Simulation summary

DFT (r2SCAN) run on Rb₂C₃O₃ (space group P6̄2m, hexagonal) finished: formation energy = -0.99 eV/atom
DFT (r2SCAN) run on LuIr3Si2 (space group P6/mmm) finished: formation energy = -0.94 eV/atom
r2SCAN+rVV10 run on MgBeTe₂ (space group I4̄2d, tetragonal) finished: volume = 27.4 Å³/atom
vdW-DF3-opt2 run on As2SeS2 (space group Cmc21) finished: density = 3.88 g/cm³
r2SCAN+U run on CaMn₃B₈O₁₆ (space group P1, triclinic) finished: calculated band gap = 4.81 eV
r2SCAN+rVV10 run on HgAuI₃ (space group I4̄2d, tetragonal), non-spin-polarized finished: density = 6.77 g/cm³, cohesive energy = 1.96 eV/atom
DFT (PBEsol) run on delta′-niobium(III) nitride (space group P6₃/mmc, hexagonal), (0001) in-plane biaxial strain of +2%, no out-of-plane cell relaxation finished: lowest optical phonon at the zone centre (negative if imaginary) = 156.8 cm⁻¹, resistivity from phonons at 300 K (in the basal plane) = 18.20 μΩ cm, resistivity from phonons at 300 K (along c) = 14.51 μΩ cm, electron-phonon coupling constant λ = 0.213, electrons' mean free path at 300 K = 13.10 nm; vs measured: unstrained NbN (Fm-3m): electron–phonon coupling constant 0.906 (by McMillan's formula); unstrained NbN (phase not stated): resistivity 78 μΩ cm
DFT (r2SCAN) run on NaCd₂SbTe (space group P3m1, trigonal) finished: density = 5.43 g/cm³, energy above competing phases = -5 meV/atom, cohesive energy = 2.11 eV/atom
DFT (r2SCAN) run on LaAlMoO6 (space group P312) finished: density = 5.19 g/cm³, cohesive energy = 6.30 eV/atom
DFT (r2SCAN) run on Mg₂Pd₅Hg₂Cd (space group P4/mmm, tetragonal) finished: density = 10.92 g/cm³, energy above competing phases = 38 meV/atom, cohesive energy = 3.07 eV/atom, states at Fermi level = 0.23 per eV per atom
PBE+U run on MnVO₄ (space group I4₁md, tetragonal) finished: net magnetic moment = 0.67 μB/atom
Boltzmann equation in PET-MAD, on a structure that the potential relaxed and DFT didn't run on GeSi (space group P3̄m1, trigonal), temperature: 300 finished: share of the lattice thermal conductivity that is tunnelling between modes at 300 K by the Boltzmann equation in a learned potential = 1 %, share of the heat-carrying phonons' scattering that is by four-phonon collisions at 300 K by the Boltzmann equation in a learned potential = 7 %, free path beyond which half of the heat is carried at 300 K by the Boltzmann equation in a learned potential = 118.8 nm
VASP (PBEsol with hybrid band edges) run on BAs:Be (N_Be = 10^19.62 cm⁻³, T_growth = 900 °C, anion share = 0.6) finished: log10 of the holes per cm³ = 19.62, acceptor level = 0.0474 eV, log10 of the solubility per cm³ = 19.22, supersaturation = 0.192 eV
GW (G₀W₀@r2SCAN) run on Ruddlesden-Popper Ba2PbO4 (space group I4/mmm), start: r²SCAN finished: calculated band gap = 2.64 eV; vs measured: band gap 1.7 eV (tetragonal, powder)
PET-OMAD-S (machine-learned potential) run on Zr₂ScB₆ (space group R3̄m, rhombohedral) finished: transverse speed of sound in a polycrystal = 6.096 km/s, elastic Debye temperature = 924.8 K
r2SCAN+rVV10 with independent particles and HSE06's gap, where absorption reaches 1 per μm run on Y₆NiI₁₀ (space group P1̄, triclinic) (remark: by direct transitions alone, 0.13 eV above the indirect gap) finished: photon energy at which absorption reaches 1 per μm = 1.00 eV
DFT (PBEsol) run on RbO (space group P63/mmc) (remark: doubtful) finished: calculated smallest direct gap = 2.278 eV
DFT (r2SCAN) run on hcp metallic lithium (space group P6₃/mmc, hexagonal) finished: phonon-limited resistivity at 300 K = 9.1 μΩ cm; vs measured: Li (Im-3m): resistivity 8.55 μΩ cm (DC)
PBE+D3(BJ) run on PtS₂ (platinum disulphide) (space group P3̄m1, trigonal) finished: lowest optical phonon at the zone centre (negative if imaginary) = 295.2 cm⁻¹
r2SCAN+rVV10 run on P₂O₅ (phosphorus(V) oxide) (space group Pmn2₁, orthorhombic) finished: calculated band gap = 5.83 eV; vs measured: P2O5 (amorphous): optical gap 8.6 eV (UV absorption edge)
PBEsol, harmonic run on SmCuO₃ (space group R3̄c, rhombohedral) finished: lowest optical phonon at Γ (negative if imaginary) by PBEsol = 55 cm⁻¹, highest phonon at Γ without the LO shift by PBEsol = 616 cm⁻¹, lowest phonon among the waves that double the cell (negative if imaginary) by PBEsol = 61 cm⁻¹, most imaginary phonon (negative, or 0 if there is none) by PBEsol = 0 cm⁻¹, top of the phonon spectrum by PBEsol = 616 cm⁻¹, mean phonon frequency by PBEsol = 301 cm⁻¹
DFT (r2SCAN) run on rhombohedral Y₂Ni₇ finished: largest atomic moment = 0.48 μB, magnetisation = 0.16 T, size of the spin polarisation at Fermi level = 42 %; vs measured: ordered moment 0.06 μB (polycrystal, for Ni, 4 K, SQUID magnetisation at 50 kOe), saturation moment per atom 0.06244 μB (3-layer polytype, polycrystal, 5 K, magnetisation to 9 T)
DFT (PBE) run on GaCrS₃ (space group C2/m, monoclinic) finished: volume = 19.0 Å³/atom
PBE+D3(BJ) run on zinc-blende CdTe (space group F-43m) finished: volume = 35.2 Å³/atom; vs measured: volume 34.01 Å³/atom (diffraction)
DFT (PBE) run on Sr2Pd9Al8 (space group R-3m) finished: net magnetic moment = 0.00 μB/atom
PET-OMAD-S (machine-learned potential) run on CuIr (space group P6̄m2, hexagonal) finished: bulk modulus = 250 GPa
a constant relaxation time in PBE with spin-orbit coupling run on CaMgPb (space group P4/nmm, tetragonal), temperature: 300, doping: 20 finished: Seebeck coefficient with 10²⁰ electrons per cm³ at 300 K from the bands alone = -6 μV/K, Seebeck coefficient with 10²⁰ holes per cm³ at 300 K from the bands alone = -5 μV/K
DFT (PBEsol) run on ScOs₂ (space group P6₃/mmc, hexagonal) finished: calculated band gap = 0.00 eV; vs measured: band gap 0 eV (C14, a metal, no gap)
PBEsol+DMFT at 600 K with U = 5.7 eV, paramagnetic run on O3-type potassium chromite, u: 5.7, double counting: following, kelvin: 600 finished: paramagnet's gap by DMFT = 2.8 eV, paramagnet's largest lasting local moment along one axis by DMFT = 2.9 μB, largest instantaneous local moment along one axis by DMFT = 3.08 μB
MACE-MPA-0 (machine-learned potential) run on PdNi₂ (space group I4/mmm, tetragonal) finished: formation energy = 0.03 eV/atom
DFT (PBEsol) run on TiNiSi (space group F-43m) finished: lowest optical phonon at the zone centre (negative if imaginary) = 305.5 cm⁻¹, birefringence (extraordinary less ordinary index) = 0.000
r2SCAN+rVV10 run on WOClF (space group Immm, orthorhombic) finished: density = 6.54 g/cm³, energy above competing phases = 43 meV/atom, cohesive energy = 5.34 eV/atom, states at Fermi level = 0.27 per eV per atom